Calculated properties

HfPdSb(010) surface (space group No. 62), 4.4-Å-thick slab | MS-PBEl (remark: doubtful: it includes the strain energy of another functional's geometry) | specific surface energy: 0.99 J/m^2
ScTi2 (space group No. 59) | r²SCAN | N(EF): 0.69 per eV per atom
AsMnRh (space group No. 189), parallel magnetic moments | rMS-RPBEl | density of states N(E) averaged over approximately EF ± 0.2 eV: 0.623 states/eV per atom | DOS spin polarization near EF: -21.45 % | maximum local spin moment: 3.681 μ_B; vs measured: AsMnRh (P-62m): ordered moment 3.55 μB (for Mn, roughly, at 6 K, by neutron diffraction)
V(111) [Im-3m] deposited on Zn(0001) [P63/mmc] | r2SCAN+rVV10 | ideal work of separation: 3.56 J/m^2 | minimum distance across the interface d_min: 2.59 Å | ΔΦ (V relative to Zn): -0.490 eV
Cr2S6SnTl2 (space group No. 162) | r²SCAN | calculated direct gap Eg^dir: 1.23 eV | calculated electronic band gap Eg with SOC included: 0.89 eV
Cd(0001) [P63/mmc] deposited on AgAlS2(110) [I-42d] | r2SCAN+rVV10 | minimum distance across the interface d_min: 2.63 Å | interfacial dipole: -1.17 eV
wurtzite ZnS (space group P63mc), interstitial H, in the growth that favours it most | r2SCAN with HSE06 band edges | E_form (EF at midgap): 2.12 eV
melt-quenched amorphous Ca0.68Ti0.2Mg0.12 | r²SCAN (remark: a learned potential made the glass; the alloy has partly unmixed) | harmonic specific heat at 100 K: 0.461 J/(g K) | harmonic specific heat at 150 K: 0.541 J/(g K) | harmonic specific heat at 200 K: 0.576 J/(g K) | harmonic specific heat at 250 K: 0.593 J/(g K) | harmonic specific heat at room temperature: 0.604 J/(g K) | harmonic specific heat at 400 K: 0.614 J/(g K)
Mo2NbW5 (space group No. 65), constrained to the Ta2NbW5 lattice | HSE06 | density of states N(E) averaged over approximately EF ± 0.4 eV: 0.347 states/eV per atom
Nb3O10V (space group No. 81) | r²SCAN | average surface energy γ_avg of the Wulff particle: 0.59 J/m^2 | area fraction of the dominant facet family in the Wulff shape: 40 % | ECS flatness: 2.22 | elongation of the Wulff shape: 1 | degree of sphericity of the equilibrium crystal habit: 0.83 | 5 nm particle formation energy: -2.693 eV atom⁻¹
CaGeF4 (space group Amm2) | r²SCAN | average volume per atom: 14.1 Å³/atom
La2O7Pt2 (space group No. 227), free carriers (electrons) | HSE06+SOC | Seebeck coefficient at 900 K and a carrier concentration of 1e+18 cm⁻³: -686 μV/K | Seebeck coefficient at 900 K and a carrier concentration of 1e+19 cm⁻³: -488 μV/K | Seebeck coefficient at 900 K and a carrier concentration of 1e+20 cm⁻³: -292 μV/K | Seebeck coefficient at 900 K and a carrier concentration of 1e+21 cm⁻³: -120 μV/K